First-principles data

Sr3Ni3Zn (Cmcm) / r2SCAN / real part of the dielectric function at 633 nm -2.9 / Im(ε) at 633 nm 15
Hf2NiPd3Al2 (P3m1) / r2SCAN / interband contribution to ε2 at 0.5 eV 34 / interband contribution to ε2 at 0.75 eV 27 / interband contribution to ε2 at 1 eV 26 / interband contribution to ε2 at 1.25 eV 17 / interband contribution to ε2 at 1.5 eV 13 / interband contribution to ε2 at 2 eV 8.6
Ca3YGa4 (P4/mmm) / r2SCAN / CIELAB lightness 82 / CIELAB red-green coordinate a* -3 / b* 1 / C*ab 3
HgCdTe2 (P-4m2), interstitial Mg (Mg_i) / a hydrogen-like model (on r2SCAN+rVV10's band mass) (remark: a hydrogen-like estimate) / donor depth below Ec 0.00 eV / deepest defect level measured from the nearest band edge 0.01 eV
Mn5As (Cmmm) / r2SCAN / unscreened intraband plasma energy 3.36 eV / lowest unscreened intraband plasma energy over electric-field directions 2.31 eV / lowest plasmon frequency 16.35 eV / solar-weighted absorptance of an optically thick sample 47 % / visible light transmission (VLT) through a 10 nm film 27 % / spectral extent of optical hyperbolicity 0.00 eV
Ni2IrCu (P4/mmm) / r2SCAN + spin-orbit coupling / magnetic anisotropy energy density -6.38 MJ/m³ / magnetic anisotropy energy (MAE) -0.63 meV per magnetic atom
BaMgZnIn2 (I-4m2) / r2SCAN / density of states at the Fermi level 0.40 per eV per atom
TaMnIr2 (Pmmm), at a pressure of 2 GPa / PBEsol (remark: not the ground state) / longest Mn–neighbour distance in the first coordination sphere 2.738 angstrom / ΔV/V -0.699 %
wurtzite GaN (P63mc), N vacancy / HSE06 (remark: at or just beyond a band edge in HSE06) / transition level ε(-/0) measured from the VBM 3.19 eV / transition level ε(-/0) measured down from the CBM 0.01 eV
(10-1) LiMn3Ge2Te6 surface (C2/m) / r2SCAN / specific surface energy 0.3 J/m²
YVO4 (I41/amd) / PBEsol / softest optical mode frequency at q = 0 (negative if unstable) 88.90 cm^-1 / one-third of the trace of the high-frequency dielectric tensor 4.302 / n_avg (long-wavelength limit, mean over directions) 2.074 / signed birefringence (nε − nω) 0.209; vs observed: refractive index = 1.97 (at 800 nm), size of the birefringence = 0.23 (tetragonal, single crystal, at 589 nm)
Mg2As2O7 (Fd-3m) / HSEsol / computed minimum direct band gap 2.93 eV / crystallographic density Dx 5.01 g/cm³ / signed distance to the hull of all other phases (positive above) 110 meV per atom; vs observed: Mg2As2O7 (thortveitite type, C2/m): density = 3.982 g/cm³ (directly measured density)
Ba2Al2O5 (Imma), substitutional Ti impurity at the Al site (Ti_Al), at (0, 0, 0), Wyckoff 4a / r2SCAN with HSE06 band edges (remark: The perfect crystal gains by a distortion that a defect or a carrier set off in another calculation, so it is probably unstable at 0 K, and these numbers are for the undistorted form; Its formation energy is below zero at every Fermi level, so either the crystal takes up this defect in bulk, or a competing phase that would limit it isn't listed) / transition level ε(0/+) measured from the VBM 3.30 eV / transition level ε(0/+) measured down from the CBM 0.86 eV / transition level ε(-/0) measured from the VBM 4.07 eV
Co3Pt (Pm-3m) / r2SCAN / formation energy from the elements -0.1 eV atom⁻¹
InGa2Br8 (C2/m) / r2SCAN+rVV10 shifted to the HSE06 gap / computed onset energy in excess of the band gap Eg 0.08 eV / direct absorption onset at α = 10 μm⁻¹ 0.97 eV / α at 589 nm (direct transitions only) 0.00 per μm / ideal PCE at 0.5 μm absorber thickness (direct transitions only) 9.2 %
Bi3Cu2Sb3O14 (C2/m) / r2SCAN+U / magnitude of the Cu spin magnetic moment with spin-orbit coupling 0.73 μB
In2HfI4Br2 (C2/m) / r2SCAN+rVV10 / per-atom electron population of the occupied In(5s) states 2.0 / In 5s-band center vs. VBM (occupied states) -2.53 eV / per-atom electron population of the occupied In(5p) states 0.9 / per-atom electron population of the occupied Hf(5d) states 2.6 / per-atom electron population of the occupied I(5p) states 5.2 / I 5p-band center vs. VBM (occupied states) -1.76 eV
CuPdP2O7 (C2/c) / r2SCAN / specific heat cv at 298 K 0.519 J/g·K
Bi2NiMnO6 (P21/c) / r2SCAN+rVV10 / crystallographic density Dx 9.17 g/cm³ / signed distance to the hull of all other phases (positive above) 9 meV per atom / cohesive energy of the solid 4.62 eV atom⁻¹
ZnWO4 (C2/c), 300 K / r2SCAN+rVV10 / lattice thermal conductivity along the a axis 9.7 W/mK / phonon thermal conductivity along b 1.4 W/mK / phonon thermal conductivity parallel to c 9.4 W/mK; vs observed: ZnWO4 (P2/c): thermal conductivity = 3.17 W/(m K) (along b, 300 K, steady-state longitudinal heat flow), thermal conductivity = 4.54 W/(m K) (along c, 300 K, steady-state longitudinal heat flow)
Sr2FeRuO6 (Fm-3m) / RPA@r2SCAN / formation energy from the elements -2.1 eV atom⁻¹
CaPd2SiAs (I4mm) / PET-OMat-S (machine-learned potential) (remark: without LO-TO splitting) / highest optical phonon frequency at Γ 347 cm^-1
BaMgSi (P4/nmm) / HSE06 + spin-orbit coupling / undoped conductivity σ along lattice vector a divided by scattering time τ at 300 K 32 ×10¹⁸ per Ω m s / undoped conductivity σ along lattice vector a divided by scattering time τ at 600 K 35 ×10¹⁸ per Ω m s / undoped conductivity σ along lattice vector a divided by scattering time τ at 900 K 38 ×10¹⁸ per Ω m s / σcc/τ at zero doping and T = 300 K 10 ×10¹⁸ per Ω m s / σcc/τ at zero doping and T = 600 K 10 ×10¹⁸ per Ω m s / σcc/τ at zero doping and T = 900 K 11 ×10¹⁸ per Ω m s
cubic BaF2 (Fm-3m), F vacancy / DD-RSH-CAM / transition level ε(0/+) measured from the VBM 9.74 eV / transition level ε(0/+) measured down from the CBM 2.72 eV / transition level ε(-/0) measured from the VBM 11.22 eV / transition level ε(-/0) measured down from the CBM 1.24 eV
Na2PdH6 (Fm-3m), +2% uniaxial strain along [001] / PBEsol / strain-induced change in total energy 0.460 meV per atom / uniaxial stress σ (positive in tension) 0.711 GPa
Cu2NiSi (Cmce) / r2SCAN / K0 167 GPa
CaAuAs (P63/mmc) / r2SCAN + spin-orbit coupling (remark: The undoped crystal's own electrons and holes change the coefficient by 10 μV/K or more up to 10²⁰ per cm³ at 300 K, up to 10²⁰ at 600 K and up to 10²⁰ at 900 K, and the second set's often at heavier doping and lower temperature too. Those values hang on the overlap, and on giving electrons and holes the same relaxation time. r2SCAN can close a real gap) / Seebeck tensor component Saa at 300 K without doping 30 uV/K / Seebeck tensor component Saa at 600 K without doping 17 uV/K / Seebeck tensor component Saa at 900 K without doping 5 uV/K / intrinsic Seebeck coefficient along the c axis at 300 K 14 uV/K / intrinsic Seebeck coefficient along the c axis at 600 K 26 uV/K / intrinsic Seebeck coefficient along the c axis at 900 K 14 uV/K
Sc2Ni3Ge5 (Cmc21) / PBEsol+DMFT at 600 K with a fixed double counting, paramagnetic / energy gap from paramagnetic DMFT 0.0 eV / DMFT mass renormalization 1.09 / γ_DMFT per f.u. 10.8 mJ/(mol K²) / max. local √⟨m_z²⟩ (DMFT) 1.00 μB / largest dynamically screened local magnetic moment along a single axis in the paramagnetic phase (DMFT) 0.05 μB
LaRuP (P63/mmc) / SevenNet-0 (machine-learned potential) / single-crystal elastic constant C11 137.2 GPa / single-crystal elastic constant C12 167.8 GPa / single-crystal elastic constant C13 87.73 GPa / single-crystal elastic constant C33 126.2 GPa / single-crystal elastic constant C44 11.02 GPa
UNpMnFe (F-43m) / r2SCAN / average partial charge on uranium by Bader partitioning 0.23 e / average partial charge on neptunium by Bader partitioning 0.14 e / average partial charge on manganese by Bader partitioning -0.05 e / average partial charge on iron by Bader partitioning -0.32 e
Na2CdCl4 (Pbam) / r2SCAN / K0 29 GPa
B8N2AsP3Sb2 (C2) / HSE06 / strong-absorption onset (α = 10 μm⁻¹) 3.347 eV / reflectivity at 589 nm 28.77 % / refractive index at a wavelength of 589 nm 3.313 / extinction coefficient κ (λ = 589 nm) 0.000 / refractive index at a wavelength of 193 nm 3.044 / extinction coefficient κ (λ = 193 nm) 2.862